The electron affinity of Be is not positive, as its atom forms no stable anion.

The electron affinity of Si is 1.39 eV.

For Dy, the electron affinity is 0.015 eV.

The element Nd has an electron affinity of 0.097 eV.

Yb has no positive electron affinity: its atomic anion is unbound.

Mo has an electron affinity of 0.75 eV.

The element Ta has an electron affinity of 0.33 eV.

Na's electron affinity is 0.55 eV.

What is the electron affinity of Mg? It is zero or negative, since the atom doesn't bind an extra electron.

Ru's electron affinity is 1.05 eV.